Calculations on the (11-20) surface of Au3AgIn (P3m1) (6.9 Å film) with DFT (PBE) yield a surface energy of 0.7 J/m².

With DFT-LDA, we obtain for hexagonal tungsten carbide (at 7.5 gigapascals) a volume of 10 Å³ per atom. When WC (P-6m2) at ambient pressure is measured, the volume is 10.38 Å³/atom (300 K, diffraction).